First-principles data

With HSE06, we obtain for trigonal KPbCrF6 (space group No. 163) a computed electronic band gap of 5.1 eV.

Calculations on K2Li(NH2)3 (space group P42/m) with r2SCAN yield a computed electronic band gap of 2.7 eV.

Calculations on cubic double perovskite Ba2ScTaO6 with PBEsol yield a computed electronic band gap of 3.1 eV. Experiment gives it a band gap of 4.66 eV (powder, diffuse reflectance).

Calculations on a (100)-oriented orthorhombic Ca2Au2Cu surface (space group No. 71) (film 4.2 angstroms in thickness) with TM yield a computed electronic band gap of 0.0 eV.

With G0W0 with spin-orbit coupling, we obtain for monoclinic wolframite scandium niobate a computed electronic band gap of 5.5 eV. Experiment gives it a band gap of 4.8 eV (monoclinic wolframite-type, powder, UV-vis diffuse reflectance).

With HSE06, we obtain for monoclinic Na2Li2MnO4 (space group No. 12) a computed electronic band gap of 2.9 eV.

With r2SCAN, we obtain for YRuP (space group P-62m) a computed electronic band gap of 0.0 eV.

With r2SCAN, we obtain for Ag2Au (space group Cm) a computed electronic band gap of 0.0 eV.

With HSE06, we obtain for CaTe (space group P63/mmc) (at 1.5 GPa, started as wurtzite) a computed electronic band gap of 2.7 eV. Measurements on CaTe (Fm-3m) at ambient pressure find an optical gap of 4.1 eV.

Calculations on triclinic BaCuPd2F8 (space group No. 2) with HSE06 yield a computed electronic band gap of 3.2 eV.

With HSE06, we obtain for trigonal In3BN3Sb (space group No. 156) a computed electronic band gap of 0.0 eV.

Calculations on monoclinic Ac4N2S3 (space group No. 12) with r2SCAN yield a computed electronic band gap of 1.7 eV.

With DD-RSH-CAM with spin-orbit coupling, we obtain for monoclinic Hf3SnO8 (space group No. 3) a computed electronic band gap of 6.8 eV.

Calculations on In2Ti2O7 (space group C2/m) (-1% biaxial strain in the (001) plane) with r2SCAN yield a computed electronic band gap of 3.8 eV.

Calculations on a random alloy of Pt0.65Mo0.35Se2 (space group P-3m1) with HSE06 yield a computed electronic band gap of 0.5 eV.

With r2SCAN, we obtain for orthorhombic ScRu3Ga2 (space group No. 65) a computed electronic band gap of 0.0 eV.

With HSE06, we obtain for Cs2Y2ZrS6 (space group C2/m) a computed electronic band gap of 2.8 eV.

With r2SCAN, we obtain for Na2HoBiS4 (space group P2/m) (remark: 4f levels left out) a computed electronic band gap of 2.4 eV.

With HSE06, we obtain for cubic Eu2Ru2O7 (space group No. 227) a computed electronic band gap of 1.4 eV.

Calculations on tetragonal La2MoO6 (space group No. 142) with HSE06 yield a computed electronic band gap of 4.0 eV. In experiments on it, the optical gap is 3.65 eV (at an unstated temperature, by reflection spectroscopy, on a powder).

Calculations on tetragonal Ca2LiCdGa6 (space group No. 115) (superlattice with a 2 + 2 repeat) with HISS yield a computed electronic band gap of 0.0 eV.

With r2SCAN, we obtain for Cd4OF6 (space group P42/nmc) a computed electronic band gap of 2.5 eV.

With r2SCAN, we obtain for rhombohedral Bi6O8F (space group No. 148) a computed electronic band gap of 0.0 eV.

Calculations on PdCuSb2 (space group P-3m1) with rSCAN yield a computed electronic band gap of 0.0 eV.